First-principles data

| formula | symmetry | case | method | result | experiment |
|---|---|---|---|---|---|
| LaIrSi3 | I4mm | -2% biaxial strain in the (001) plane | GGA-PBEsol | lattice constant a 4.170 Å; lattice constant c 9.966 Å; density 7.961 g/cm³; mean distance to the nearest neighbour 2.506 Å; shortest distance from Si to its first shell of neighbours 2.363 Å; longest distance from Si to its first shell of neighbours 2.566 Å | unstrained LaIrSi3 (BaNiSn3-type tetragonal, I4mm): a = 4.278, c = 9.831 Å (300 K, powder neutron diffraction) |
| layered LCO | - | +2.4% biaxial strain parallel to (0001) | GGA-PBEsol | lattice constant a 2.883 Å; lattice constant c 13.58 Å; density 4.988 g/cm³; mean distance to the nearest neighbour 1.972 Å; shortest distance from Co to its first shell of neighbours 1.927 Å; longest distance from Co to its first shell of neighbours 1.927 Å | unstrained LiCoO2 (layered rhombohedral, R-3m): a = 2.816, c = 14.053 Å (hexagonal setting, powder XRD); unstrained LiCoO2 (α-NaFeO2 type, R-3m): density 5.2 g/cm³ (theoretical (fully dense) value) |
| MoSSe | P-3m1 | - | PBE+D3(BJ) | lattice constant a 3.212 Å; lattice constant c 12.41 Å | - |
| B$_2$LaRh$_3$ | P6/mmm | - | GGA-PBEsol | lattice constant a 5.443 Å; lattice constant c 3.124 Å; density 9.722 g/cm³; mean distance to the nearest neighbour 2.367 Å | a = 5.483, c = 3.141 Å (diffraction) |
| indium(III) nitride | - | +4.5% biaxial strain parallel to (0001) | GGA-PBEsol | lattice constant a 3.690 Å; lattice constant c 5.483 Å; density 6.617 g/cm³; mean distance to the nearest neighbour 2.179 Å; shortest distance from In to its first shell of neighbours 2.179 Å; longest distance from In to its first shell of neighbours 2.203 Å | unstrained InN (hexagonal, P63mc): a = 3.533, c = 5.693 Å, density 6.88 g/cm³ (298 K) |
| Ge5Si9 | R3m | - | GGA-PBEsol | lattice constant a 3.896 Å; lattice constant c 66.73 Å | - |
| hafnium orthosilicate | I4$_1$/amd | substitutional niobium on the hafnium site, sublattice concentration 1/6 | GGA-PBEsol | lattice constant a 6.566 Å; lattice constant c 5.944 Å; mean distance from the doped site to its 8 nearest neighbours 2.159 Å; change in volume per atom -0.144 % | - |
| Ru4PdNi3Si4 | Pm | - | r²SCAN | lattice constant a 5.236 Å; lattice constant b 3.931 Å; lattice constant c 7.246 Å | - |
| AgScSe$_2$ | P-3m1 | - | GGA-PBEsol | lattice constant a 3.857 Å; lattice constant c 6.462 Å; density 6.200 g/cm³; mean distance to the nearest neighbour 2.729 Å; shortest distance from Sc to its first shell of neighbours 2.706 Å; longest distance from Sc to its first shell of neighbours 2.706 Å | AgScSe2 (orthorhombic, AgErSe2 type, P212121): density 5.33 g/cm³ (X-ray density) |
| HfNbCN | P3m1 | - | GGA-PBEsol | lattice constant a 3.103 Å; lattice constant c 5.389 Å; density 10.99 g/cm³; mean distance to the nearest neighbour 2.221 Å | - |
| antifluorite Na2Se | Fm-3m | +0.5% biaxial strain in the (111) plane | GGA-PBEsol | lattice constant a 6.786 Å; density 2.656 g/cm³; mean distance to the nearest neighbour 2.928 Å; shortest distance from Na to its first shell of neighbours 2.928 Å; longest distance from Na to its first shell of neighbours 2.942 Å; strain normal to the (111) plane -0.333 % | unstrained Na2Se (C1, Fm-3m): density 2.625 g/cm³; unstrained Na2Se (anti-fluorite, Fm-3m): a = 6.825 Å (298 K) |
| rosiaite (lead metaantimonate) | - | at a pressure of 6 GPa | GGA-PBEsol | lattice constant a 5.295 Å; lattice constant c 5.136 Å; density 7.279 g/cm³; mean distance to the nearest neighbour 2.050 Å; shortest distance from Pb to its first shell of neighbours 2.483 Å; longest distance from Pb to its first shell of neighbours 2.483 Å | PbSb2O6 (P-31m) at ambient pressure: a = 5.301, c = 5.379 Å (diffraction) |
| NiZr$_2$ | I4/mcm | at a pressure of 1.5 GPa | GGA-PBEsol | lattice constant a 6.402 Å; lattice constant c 5.120 Å; density 7.633 g/cm³; mean distance to the nearest neighbour 2.665 Å; shortest distance from Ni to its first shell of neighbours 2.560 Å; longest distance from Ni to its first shell of neighbours 2.717 Å | NiZr2 (I4/mcm) at ambient pressure: density 7.234 g/cm³ (single crystal, 293 K); NiZr2 (I4/mcm) at ambient pressure: a = 6.487, c = 5.266 Å (diffraction) |
| Al$_2$AsInP$_2$ | P3m1 | - | GGA-PBEsol | lattice constant a 4.003 Å; lattice constant c 9.868 Å; density 3.707 g/cm³; mean distance to the nearest neighbour 2.429 Å | - |
| 2H-SnS2 | P-3m1 | -2.25% uniaxial strain along [1-100] | PBE+D3(BJ) | lattice constant a 3.612 Å; lattice constant c 5.836 Å; density 4.541 g/cm³; mean distance to the nearest neighbour 2.555 Å; shortest distance from Sn to its first shell of neighbours 2.555 Å; longest distance from Sn to its first shell of neighbours 2.585 Å | unstrained SnS2 (P-3m1): a = 3.649 Å (powder X-ray diffraction); unstrained SnS2 (berndtite (beta), P-3m1): density 4.46 g/cm³ |
| AuInPdSn | P3m1 | - | GGA-PBEsol | lattice constant a 4.194 Å; lattice constant c 5.460 Å; density 10.72 g/cm³; mean distance to the nearest neighbour 2.732 Å | - |